At the r2SCAN+rVV10 level, orthorhombic Li(NH3)I (Cmc21) shows a largest phonon frequency in the Brillouin zone of 3530 cm-1, a highest long-wavelength LO phonon frequency ωLO of 3530 cm-1, a DOS-weighted average phonon frequency ωav of 973 cm-1, a Debye temperature ΘD based on the mean phonon frequency ⟨ω⟩ of 1867 K, a maximum phonon gap of 1740 cm-1 and a vibrational energy at 0 K of 181.0 meV per atom.
According to DFT (r2SCAN), monoclinic Ca5MgS6 (C2/m) has a largest phonon frequency in the Brillouin zone of 362 cm-1, a highest long-wavelength LO phonon frequency ωLO of 362 cm-1, a DOS-weighted average phonon frequency ωav of 203 cm-1, a Debye temperature ΘD based on the mean phonon frequency ⟨ω⟩ of 388 K, a maximum phonon gap of 0 cm-1 and a vibrational energy at 0 K of 37.7 meV per atom.
According to r2SCAN+rVV10, orthorhombic NaCHN4·H2O (Pmma) has a largest phonon frequency in the Brillouin zone of 3452 cm-1 and a highest long-wavelength LO phonon frequency ωLO of 3451 cm-1.
According to DFT (r2SCAN), tetragonal Na5Tb4Si4O16F (I-4) has a largest phonon frequency in the Brillouin zone of 1040 cm-1, a highest long-wavelength LO phonon frequency ωLO of 1038 cm-1, a DOS-weighted average phonon frequency ωav of 387 cm-1, a Debye temperature ΘD based on the mean phonon frequency ⟨ω⟩ of 742 K, a maximum phonon gap of 282 cm-1 and a vibrational energy at 0 K of 71.9 meV per atom.
At the r2SCAN+rVV10 level, triclinic NbS2F2 (P-1) shows a largest phonon frequency in the Brillouin zone of 598 cm-1, a highest long-wavelength LO phonon frequency ωLO of 594 cm-1, a DOS-weighted average phonon frequency ωav of 297 cm-1, a Debye temperature ΘD based on the mean phonon frequency ⟨ω⟩ of 570 K, a maximum phonon gap of 57 cm-1 and a vibrational energy at 0 K of 55.2 meV per atom.
According to DFT (r2SCAN), LaTiGe3 (P63/mmc) has a largest phonon frequency in the Brillouin zone of 292 cm-1, a DOS-weighted average phonon frequency ωav of 165 cm-1, a Debye temperature ΘD based on the mean phonon frequency ⟨ω⟩ of 317 K, a maximum phonon gap of 6 cm-1, a vibrational energy at 0 K of 30.8 meV per atom and a specific heat at constant volume at 298 K of 0.290 J/g·K.
According to DFT (r2SCAN), hexagonal Zr5Pt3 (P63/mcm) has a largest phonon frequency in the Brillouin zone of 264 cm-1, a DOS-weighted average phonon frequency ωav of 118 cm-1, a Debye temperature ΘD based on the mean phonon frequency ⟨ω⟩ of 227 K, a maximum phonon gap of 0 cm-1, a vibrational energy at 0 K of 22.0 meV per atom and a specific heat at constant volume at 298 K of 0.186 J/g·K. In experiments on it, the Debye temperature is 190 K (from the heat capacity, on a polycrystal).
At the DFT (r2SCAN) level, tetragonal copper cobalt tin sulfide (I-42m) shows a largest phonon frequency in the Brillouin zone of 353 cm-1, a highest long-wavelength LO phonon frequency ωLO of 345 cm-1, a DOS-weighted average phonon frequency ωav of 204 cm-1, a Debye temperature ΘD based on the mean phonon frequency ⟨ω⟩ of 391 K, a maximum phonon gap of 78 cm-1 and a vibrational energy at 0 K of 37.9 meV per atom. When Cu2CoSnS4 (I-42m) is measured, the Debye temperature is 276.4 K (stannite, ceramic, 97% dense, 300 K, from elastic constants, ultrasonic).
At the r2SCAN+rVV10 level, monoclinic Cs2Y2PaSe6 (C2/m) shows a largest phonon frequency in the Brillouin zone of 222 cm-1, a highest long-wavelength LO phonon frequency ωLO of 221 cm-1, a DOS-weighted average phonon frequency ωav of 117 cm-1, a Debye temperature ΘD based on the mean phonon frequency ⟨ω⟩ of 225 K, a maximum phonon gap of 0 cm-1 and a vibrational energy at 0 K of 21.8 meV per atom.
At the r2SCAN+rVV10 level, tetragonal AgAl3As2Te2 (P-4m2) shows a largest phonon frequency in the Brillouin zone of 381 cm-1, a DOS-weighted average phonon frequency ωav of 190 cm-1, a Debye temperature ΘD based on the mean phonon frequency ⟨ω⟩ of 365 K, a maximum phonon gap of 93 cm-1, a vibrational energy at 0 K of 35.4 meV per atom and a specific heat at constant volume at 298 K of 0.307 J/g·K.
At the r2SCAN+U level, Ca2MnTiO6 (P21/c) shows a largest phonon frequency in the Brillouin zone of 803 cm-1, a DOS-weighted average phonon frequency ωav of 363 cm-1, a Debye temperature ΘD based on the mean phonon frequency ⟨ω⟩ of 695 K, a maximum phonon gap of 156 cm-1, a vibrational energy at 0 K of 67.4 meV per atom and a specific heat at constant volume at 298 K of 0.685 J/g·K.
According to r2SCAN+U, Y2MnF8 (C2/m) has a largest phonon frequency in the Brillouin zone of 521 cm-1, a highest long-wavelength LO phonon frequency ωLO of 521 cm-1, a DOS-weighted average phonon frequency ωav of 266 cm-1, a Debye temperature ΘD based on the mean phonon frequency ⟨ω⟩ of 510 K, a maximum phonon gap of 0 cm-1 and a vibrational energy at 0 K of 49.4 meV per atom.